DFT results

We ran a learned potential, on a structure that the potential relaxed and DFT didn't on AgInSn₂O₆ (C2/m) and found that its volume of the MLFF-optimized structure without DFT optimization is 16.28 Å³ per atom, its E_f (MLIP energy and geometry, not DFT-relaxed) is -1.543 eV/atom and its MLIP energy above competing phases (MLIP-relaxed structure, no DFT relaxation) is 162 meV atom⁻¹.

We ran r2SCAN meta-GGA on Cs2LiScBr6 (R-3m) and found that its volumetric mass density is 4.05 g/cc, its decomposition energy ΔE_d (compound minus competing phases) is -11 meV atom⁻¹ and its atomization energy per atom is 3.51 eV/atom.

We ran DFT (PBEsol) on In₆Ga₂As₇N (Pm) and found that its volumetric mass density is 5.708 g/cc, its nearest-neighbor distance averaged over all atoms is 2.450 angstrom, its lattice parameter along the a axis is 9.766 angstrom, its lattice parameter b is 4.116 angstrom, its unit-cell edge length c is 9.903 angstrom and its β (conventional cell) is 92.87 deg.

We ran r2SCAN meta-GGA on CeNi3Cu2 (P6/mmm) and found that its volumetric mass density is 8.73 g/cc, its atomization energy per atom is 4.50 eV/atom and its N(E_F) is 1.09 per eV per atom.

We ran a learned potential, at 300 K with vibrations, on a structure that the potential relaxed and DFT didn't on BaAu4Ge12 (Im-3) and found that its MLIP atomic volume at 300 K with phonon contributions is 20.09 Å³ per atom.

We ran r²SCAN+rVV10 on zinc-blende CdTe (F-43m) (at 4 GPa) and found that its electron effective mass m* is 0.10 mₑ. When CdTe (F-43m) at ambient pressure is measured, the electron mass is 0.1 m_e (298 K).

When InBPSb (P3m1) is calculated with rSCAN, the ΔE_f is 0.05 eV/atom.

We ran r2SCAN meta-GGA on YbPtSi (Pnma) and found that its ΔE_f is -1.16 eV/atom.

We ran DFT (PBEsol) on anatase iridium dioxide (I4₁/amd) and found that its ω_log is 32.1 meV, its London penetration depth λ_L in the clean limit is 60 nm, its coherence length ξ of the defect-free superconductor is 1214 nm and its product λ⟨ω²⟩ of EPC constant and mean square phonon frequency is 721 meV².

We ran r²SCAN+rVV10 on Sb₃S₄Cl (P2₁/m) and found that its lowest Γ-point optical vibrational wavenumber is -28 cm^-1 and its frequency of the highest optical mode at the Γ point (LO–TO splitting included) is 348 cm^-1.

When BaPb2S3 (Cmcm) is calculated with G0W0 with spin-orbit coupling, the computed band gap is 1.44 eV.

When RbInAl₂Te₄ (I422) is calculated with r²SCAN+rVV10, the volumetric mass density is 4.99 g/cc, the decomposition energy ΔE_d (compound minus competing phases) is 10 meV atom⁻¹ and the atomization energy per atom is 3.32 eV/atom.

When KSrIr4Ge4 (P4/mmm) is calculated with r2SCAN meta-GGA, the bulk modulus B is 57 GPa.

When KSiHS (P2₁/m) is calculated with r²SCAN+rVV10, the mean atomic volume is 21.0 Å³ per atom.

We ran r2SCAN meta-GGA on Ba₂ZnBr₆ (Fm3̄m) and found that its mean atomic volume is 30.0 Å³ per atom.

When CH5PO (P21/m) is calculated with r²SCAN+D4, the volumetric mass density is 1.41 g/cc and the decomposition energy ΔE_d (compound minus competing phases) is 89 meV atom⁻¹.

We ran r²SCAN+rVV10 on WSe₃Cl (P1̄) and found that its volumetric mass density is 6.54 g/cc, its decomposition energy ΔE_d (compound minus competing phases) is 159 meV atom⁻¹ and its atomization energy per atom is 3.97 eV/atom.

We ran DFT (PBE) on TiSnS₄ (I4̄) (on the lattice of ZrSnS4) (remark: doubtful: it relaxed to a cell whose proportions differ from the given one's by over 8%) and found that its hole effective mass (harmonic mean over directions) is 1.563 mₑ.

We ran r2SCAN meta-GGA on the (010) surface of RhPtGe (Pnma) and found that its surface energy is 1.62 J/m2.

When CsLuCl₃ (P6₃/mmc) is calculated with r²SCAN+rVV10, for the best-conducting or the mean polarisation, the photon energy at which the interband ε_2 reaches 1 for the best-conducting or the mean polarization is 6.64 eV and the lowest plasmon energy ħω_p (highest-conductivity or averaged polarization) is 2.40 eV.

We ran r²SCAN+U on CoF2 (P-3m1) and found that its volumetric mass density is 4.62 g/cc and its decomposition energy ΔE_d (compound minus competing phases) is 50 meV atom⁻¹. As measured, CoF2 (P42/mnm) has a density of 4.46 g/cm³ (298 K).

When PbZrS₃ (Pnma) is calculated with r2SCAN meta-GGA, the r2SCAN high-frequency relative permittivity is 10.87.

When AlN (F-43m) (-1% biaxial strain in the (111) plane) is calculated with PW91, the ε_s is 8.4. Experiment gives AlN (F-43m) a static permittivity of 8.07 (film, from the ellipsometric dielectric function).

When Ga₂Se₅ (P1̄) is calculated with the Wannier-Mott model (on r²SCAN's masses and permittivity), the exciton Bohr radius (Wannier-Mott model) is 9.6 angstrom and the Wannier–Mott exciton Rydberg energy Ry* is 0.110 eV.